At the GGA-PBEsol level, hcp yttrium shows a lowest optical phonon at the zone centre (negative if imaginary) of 88.63 cm⁻¹, an electron-phonon coupling constant λ of 0.659 and an electrons' mean free path at 300 K of 2.218 nm. Measurements on it find an electron–phonon coupling constant of 0.3 (α).

According to GGA-PBEsol, Sn2Ir3S2 (R-3m) has a lowest optical phonon at the zone centre (negative if imaginary) of -35.00 cm⁻¹.

According to GGA-PBEsol, GaYN2 (P-4m2) (at 7.5 GPa) has a lowest optical phonon at the zone centre (negative if imaginary) of 161.5 cm⁻¹.

According to GGA-PBEsol, PdHf2 (I4/mmm) (biaxially strained by -1% in the (001) plane) has a lowest optical phonon at the zone centre (negative if imaginary) of 116.7 cm⁻¹, a resistivity from phonons at 300 K (in the basal plane) of 16.00 μΩ cm, a resistivity from phonons at 300 K (along c) of 17.88 μΩ cm, an electron-phonon coupling constant λ of 0.351 and an electrons' mean free path at 300 K of 8.627 nm.

According to GGA-PBEsol, HgCdMgS3 (P3m1) has a lowest optical phonon at the zone centre (negative if imaginary) of 29.10 cm⁻¹.

According to PET-OMAD-S (machine-learned potential), Ti3HfN2 (Amm2) has a lowest optical phonon at the zone centre (negative if imaginary) of 95.71 cm⁻¹.

At the PET-OMat-S (machine-learned potential) level, AuK5Sb2 (R-3m) shows a lowest optical phonon at the zone centre (negative if imaginary) of 36.03 cm⁻¹.

At the GGA-PBEsol level, gallium(III) nitride (biaxially strained by -1.5% in the (0001) plane) shows a lowest optical phonon at the zone centre (negative if imaginary) of 134.1 cm⁻¹, a mean lattice thermal conductivity at 300 K of 249.7 W/(m K), a lattice thermal conductivity across the c axis at 300 K of 250.8 W/(m K), a lattice thermal conductivity along the c axis at 300 K of 247.5 W/(m K) and a mean lattice thermal conductivity at 300 K with a single isotope of each element of 334.5 W/(m K). Experimentally, GaN (P63mc) has a thermal conductivity of 200 W/(m K) (single crystal, 1e+18 carriers per cm³, in the basal plane, 298 K, n-type, laser flash). Experimentally, unstrained GaN (P63mc) has a thermal conductivity of 210 W/(m K) (300 K) and a thermal conductivity of 200 W/(m K) (along c).

According to MACE-MPA-0 (machine-learned potential), ZrAlCSi (P4/mmm) has a lowest optical phonon at the zone centre (negative if imaginary) of -277.4 cm⁻¹.

According to PET-OMAD-S (machine-learned potential), AlY2ScN4 (Cmmm) (in the unit cell of ScIn2AlN4) has a lowest optical phonon at the zone centre (negative if imaginary) of -185.4 cm⁻¹.

At the GGA-PBE level, ZrTaGe2 (R-3m) shows a lowest optical phonon at the zone centre (negative if imaginary) of 122.2 cm⁻¹.

According to GGA-PBEsol, InAlSe2 (I4/mcm) has a lowest optical phonon at the zone centre (negative if imaginary) of -107.8 cm⁻¹.

According to GGA-PBEsol, Al2In2P3As (P3m1) has a lowest optical phonon at the zone centre (negative if imaginary) of 43.71 cm⁻¹, a mean lattice thermal conductivity at 300 K of 27.98 W/(m K), a lattice thermal conductivity across the c axis at 300 K of 32.42 W/(m K), a lattice thermal conductivity along the c axis at 300 K of 19.09 W/(m K) and a mean lattice thermal conductivity at 300 K with a single isotope of each element of 28.04 W/(m K).

According to GGA-PBEsol, Ti3SiCN3 (P4mm) has a lowest optical phonon at the zone centre (negative if imaginary) of -279.6 cm⁻¹.

According to GGA-PBEsol, V2W (Fd-3m) has a lowest optical phonon at the zone centre (negative if imaginary) of 150.7 cm⁻¹, an electron-phonon coupling constant λ of 0.313 and an electrons' mean free path at 300 K of 8.586 nm.

At the GGA-PBEsol level, LiBePS4 (I-4) shows a lowest optical phonon at the zone centre (negative if imaginary) of 109.6 cm⁻¹, a mean electronic relative permittivity of 5.241, a mean lattice thermal conductivity at 300 K of 6.661 W/(m K), a lattice thermal conductivity across the c axis at 300 K of 6.426 W/(m K), a lattice thermal conductivity along the c axis at 300 K of 7.131 W/(m K) and a mean lattice thermal conductivity at 300 K with a single isotope of each element of 6.710 W/(m K).